DFT results

[r2SCAN+rVV10 with HSE06 band edges] I41/amd ScPO4(100) on F-43m InP(110): valence band offset ΔE_v (positive if lower in InP) = -3.44 eV, conduction band offset ΔE_c (positive if lower in InP) = 1.88 eV
[r2SCAN+rVV10] MnSn4Se5 (manganese tin selenide) in I4: Se 4p-band center vs. VBM (occupied states) = -3.35 eV
[r²SCAN] LaYGa2O6 (lanthanum yttrium gallium oxide) in Pmc2_1, T/K = 300: phonon frequency below which 50% of the heat is carried for a grain size of 100 nm = 74 cm⁻¹, phonon frequency below which 90% of the heat is carried for a grain size of 100 nm = 269 cm⁻¹
[r²SCAN] antiperovskite Ca3SnO(210) slab, terminated by half a plane of CaSn, with Ca2O beneath: workfunction = 2.96 eV
[r²SCAN] Ba2VO4 (barium vanadium oxide) in P2_1/c, P dopant on an O site (site 3 of 4), site fraction 1/16: total magnetic moment per cell = 2.999 μB, maximum local spin moment = 0.742 μB
[r²SCAN] non-crystalline Ti33.33O66.67, interstitial C atom, averaged over sites (remark: the same calculation in HSE06 failed its lab check; a learned potential made the glass): ε(2+/4+) − E_v = 2.42 eV, ε(0/2+) − E_v = 2.79 eV
[r²SCAN] NaSbF6(110) slab in Ia-3: surface ionization potential = 10.46 eV
[HSE06] GdSb2O4I in P4/mmm: calculated band gap = 1.38 eV
[HSE06] FePO4 in P6_3mc: maximum absolute local magnetic moment on Fe (atomic-sphere integration) = 3.90 μB, maximum absolute local magnetic moment on O (atomic-sphere integration) = 0.11 μB; vs observed: FePO4 (Pnma): ordered moment 4.15 μB (for Fe, at 2 K, by neutron diffraction, on a powder)
[r²SCAN] Rb5Sb2As2 in C2/m: bulk modulus = 15 GPa
[r²SCAN] hexagonal diamond Si: centre wavenumber of the strongest Raman band = 513 cm⁻¹, percent area of the most intense Raman band = 63, Raman scattering efficiency S of the strongest mode = 1900 ×10⁻⁹ per cm per sr, combined scattering efficiency of all Raman-active modes = 3000 ×10⁻⁹ per cm per sr, mean ε_∞ = 11.72; vs observed: Si (diamond, Fd-3m): electronic permittivity 11.7 (300 K)
[MACE-MPA-0 (machine-learned potential)] Tl2BiO5 in C2/c: enthalpy of formation = -0.93 eV atom⁻¹
[r²SCAN] intermetallic HfIn3 in I4/mmm: unscreened plasma frequency = 4.74 eV, RMS Fermi velocity = 7.95 ×10⁵ m/s, figure of merit ρ_0λ = 18.0 ×10⁻¹⁶ Ω m², minimum plasma frequency = 4.38 eV, max. plasma freq. = 4.91 eV, ρλ along the most favorable axis = 17.4 ×10⁻¹⁶ Ω m²
[r²SCAN] TaPtSi in Cmcm: enthalpy of formation = -0.56 eV atom⁻¹
[r²SCAN] intermetallic Nb5Mo(311) slab in C2/m: workfunction = 4.55 eV
[AM05] intermetallic Mn2Fe3Pt2Ni3 in P4/mmm (remark: doubtful): magnetic moment = 0.46 Bohr magnetons per atom
[r2SCAN with HSE06 band edges] MgCuP (magnesium copper phosphide) in Pnma, Li dopant on a Mg site, defect formation energy minimized over growth conditions: defect formation energy at mid-gap = -0.14 eV
[r²SCAN] intermetallic CoIr4Ga3 in I4/mmm: interband imaginary permittivity ε″ at 3 eV = 17, interband imaginary permittivity ε″ at 5 eV = 8.2
[r²SCAN] La2ZnN2 (lanthanum zinc nitride) in I4/mmm: real part of the dielectric function at 633 nm = -0.56, Im(ε) at 633 nm = 2.9
[r2SCAN+rVV10] TiSb2(110) deposited on Ti4O5(001): work per unit area to separate the interface into two free surfaces = 1.28 J/m², shortest film–substrate distance = 2.65 Å, work function difference (TiSb2 minus Ti4O5) = 2.55 eV
[PBEsol] TiSnN2H2 in P4mm: N(E) within ~0.2 eV of E_F = 0.269 states/eV per atom
[HSE06] Li2ZnSiS2Se2 in C2: avg. NN distance at the Li site (4 neighbors) = 2.456 Å
[WC] intermetallic PdCu2In2 in R-3m: N(E) within ~0.2 eV of E_F = 0.265 states/eV per atom
[r2SCAN with HSE06 band edges] layered perovskite La2Ti2O7 in P2_1 (remark: only lower bounds): p-type limit of E_F − E_V = 1.65 eV, n-type doping limit (E_CBM − E_F) = -0.15 eV
[r2SCAN+rVV10] Ni5SnS2 (nickel tin sulfide) in I4/mmm: bandwidth of hyperbolic dispersion = 0.00 eV, mean imaginary dielectric constant ε₂ due to interband transitions at wavelengths of 800 to 2500 nm = 34
[r²SCAN] CaLa2B10O19 in C2, at 600 K: cubic-to-harmonic force ratio in percent at classical thermal displacements = 16, four-phonon percentage of the total scattering rate of heat-carrying phonons = 14, percentage contribution of tunneling to thermal conductivity = 28
[LDA] Ca2PbSb2 (calcium lead antimonide) in Immm: bulk modulus = 47 GPa
[DD-RSH-CAM] In2LuAlS6 (indium lutetium aluminum sulfide) in R3, keeping the Y2LuAlS6 lattice: calculated minimum direct energy gap = 2.462 eV
[HSE06] Sb1.25Bi0.75Se3 in Pnma, random alloy: calculated band gap = 1.45 eV
[r2SCAN+rVV10] NiMnTeS in R3m: number of electrons in occupied 5p states per Te atom = 4.3, band center ε_5p − E_F of occupied Te states = -3.29 eV, number of electrons in occupied 3p states per S atom = 4.8, band center ε_3p − E_F of occupied S states = -3.74 eV
[r2SCAN+U+rVV10] Mo(SO4)2 in P-1: T_MFA = 55 K, paramagnetic Curie–Weiss temperature = 55 K, magnon bandwidth = 29 meV, spin-wave stiffness coefficient = 7.4 meV Å², A_ex = 0.04 pJ/m
[r²SCAN] LaOSe in Cmce: average longitudinal optical (LO) phonon energy = 39 meV